{"formula": "LiAuTe", "sg": "F-43m", "case": "element: Te", "xc": "a learned potential, harmonic, on a structure that the potential relaxed and DFT didn't", "lowest optical phonon at Γ (negative if imaginary) by a learned potential [cm⁻¹]": 101, "highest phonon at Γ without the LO shift by a learned potential [cm⁻¹]": 237, "lowest phonon among the waves that double the cell (negative if imaginary) by a learned potential [cm⁻¹]": 26, "most imaginary phonon (negative, or 0 if there is none) by a learned potential [cm⁻¹]": 0, "top of the phonon spectrum by a learned potential [cm⁻¹]": 295, "mean phonon frequency by a learned potential [cm⁻¹]": 143}
{"formula": "PdPtAg2Cd4", "sg": "P4/mmm", "xc": "the learned potential PET-MAD, at its own relaxed structure and not DFT's", "volume in a learned potential, at its own relaxed structure [Å³ per atom]": 17.77, "formation energy in a learned potential, at its own relaxed structures [eV per atom]": -0.256, "energy above rivals in a learned potential, at its own relaxed structures [meV per atom]": 23}
{"formula": "NbVO2", "sg": "R-3m", "xc": "DFT (r2SCAN)", "formation energy [eV/atom]": -2.19}
{"formula": "ZrH3(BH4)", "sg": "P63mc", "xc": "r2SCAN+D4", "formation energy [eV/atom]": -0.05}
{"formula": "αII-VO(PO4)", "xc": "hybrid DFT (HSE06)", "computed band gap [eV]": 3.10}
{"formula": "orthorhombic ScRuSi", "xc": "DFT (r2SCAN)", "volume [Å³/atom]": 15.9}
{"formula": "Mn3(BO3)2", "sg": "C2/m", "xc": "r2SCAN+U", "largest atomic moment [μB]": 4.28, "magnetisation [T]": 0.00, "lead of parallel spins over the best other order [meV per magnetic atom]": -20}
{"formula": "ScTi3C4", "sg": "Pm-3m", "xc": "DFT (r2SCAN)", "formation energy [eV/atom]": -0.77}
{"formula": "KCa(N3)3", "sg": "R-3m", "xc": "an estimate of Eu²⁺'s light (r2SCAN+U ΔSCF and a learned potential's force constants, scaled to measurement)", "estimated energy of Eu²⁺'s 5d-4f emission [eV]": 1.93}
{"formula": "GaBAs2", "sg": "R3m", "case": "(0001) biaxial strain, ε = -0.75%", "xc": "MACE-MPA-0+D3(BJ) (machine-learned potential)", "energy relative to the unstrained cell [meV/atom]": 0.863, "mean in-plane stress, positive in tension [GPa]": -1.016}
{"formula": "K2Pt", "sg": "Fm-3m", "xc": "DFT (PBEsol)", "remark": "doubtful", "volume [Å³/atom]": 35.0}
{"formula": "MnPdAs", "sg": "P4/nmm", "xc": "DFT (PBE)", "density [g/cm³]": 8.03, "energy above competing phases [meV/atom]": 95, "cohesive energy [eV/atom]": 3.73, "states at Fermi level [per eV per atom]": 0.34}
{"formula": "MgZn3S4", "sg": "Pmm2", "case": "(001) biaxial strain, ε = +2%", "xc": "DFT-LDA", "hole mass (harmonic mean over directions) [m_e]": 0.446, "energy relative to the unstrained cell [meV/atom]": 3.757, "mean in-plane stress, positive in tension [GPa]": 1.486}
{"formula": "zinc-blende AlAs", "case": "ε = +1.6% along [001], all other strain components zero", "xc": "DFT (PBEsol)", "lowest optical phonon at the zone centre (negative if imaginary) [cm⁻¹]": 346.4}
{"formula": "Nowotny–Juza LiZnAs", "xc": "DFT (PBEsol)", "bulk modulus [GPa]": 60}
{"formula": "hexagonal Na3Sb", "case": "(0001) plane strained biaxially by +2%, remaining dimensions unchanged", "xc": "DFT-LDA", "hole mass (harmonic mean over directions) [m_e]": 0.175, "energy relative to the unstrained cell [meV/atom]": 4.164, "mean in-plane stress, positive in tension [GPa]": 1.208}
{"formula": "InCl", "sg": "Fm-3m", "xc": "DFT (PBEsol)", "volume [Å³/atom]": 30.7, "experimental value": "InCl (P213): volume 29.56 Å³/atom (diffraction)"}
{"formula": "otavite (CdCO3)", "xc": "SevenNet-l3i5 (machine-learned potential)", "volume [Å³/atom]": 12.1, "experimental value": "volume 11.39 Å³/atom (diffraction)"}
{"formula": "VOF", "sg": "P41212", "xc": "r2SCAN+U", "largest atomic moment [μB]": 1.53, "magnetisation [T]": 0.71, "lead of parallel spins over the best other order [meV per magnetic atom]": 18}
{"formula": "LuAgMgS3", "sg": "P3m1", "xc": "DFT (r2SCAN)", "net magnetic moment [μB/atom]": 0.00}
{"formula": "Li3NiIr3Si", "sg": "R-3m", "xc": "DFT (r2SCAN)", "density [g/cm³]": 12.15, "energy above competing phases [meV/atom]": 239, "cohesive energy [eV/atom]": 4.67, "states at Fermi level [per eV per atom]": 0.72}
{"formula": "antifluorite Na2Se", "sg": "Fm-3m", "case": "(111) biaxial strain, ε = +0.5%", "xc": "RPBE", "energy relative to the unstrained cell [meV/atom]": 0.231, "mean in-plane stress, positive in tension [GPa]": 0.245}
{"formula": "Sc3YN", "sg": "Pm-3m", "xc": "DFT (PBEsol)", "density [g/cm³]": 4.118, "mean distance to the nearest neighbour [Å]": 2.478, "lattice constant a [Å]": 4.577, "mean distance from the Y site to its 12 nearest neighbours [Å]": 3.236}
{"formula": "AsCl3", "sg": "P212121", "xc": "r2SCAN+D3(BJ)", "longest distance from Cl to its first shell of neighbours [Å]": 2.198}
{"formula": "TiNb(110) surface", "sg": "I41/amd", "case": "6.8 Å slab", "xc": "DFT (PBEsol)", "density of states within about 0.2 eV of the Fermi level [states/eV per atom]": 1.576}
{"formula": "Y2Pt3Cu14", "sg": "R-3m", "xc": "DFT (r2SCAN)", "formation energy [eV/atom]": -0.25}
{"formula": "Ga3Al2P3S3", "sg": "Pmm2", "xc": "DFT (r2SCAN)", "net magnetic moment [μB/atom]": 0.00}
{"formula": "Ta4Co5As5", "sg": "I-4", "xc": "DFT (r2SCAN)", "net magnetic moment [μB/atom]": 0.00}
{"formula": "La2Cu2Cd", "sg": "P4/mbm", "xc": "PBEsol with the coupling to phonons", "Sommerfeld coefficient γ [mJ/(mol K²)]": 18.15}
{"formula": "Cu2MgO4", "sg": "Fd-3m", "xc": "DFT (r2SCAN)", "largest atomic moment [μB]": 1.04, "magnetisation [T]": 0.65, "lead of parallel spins over the best other order [meV per magnetic atom]": 9}
{"formula": "CrB-type HfAl", "xc": "isotropic Eliashberg theory in PBEsol", "superconducting temperature by isotropic Eliashberg theory [K]": 0.5}
{"formula": "AuSiP", "sg": "R3m", "xc": "r2SCAN, static, by perturbation theory", "powder-averaged static d [pm/V]": 22.66, "largest static d for like polarisations [pm/V]": 51.06}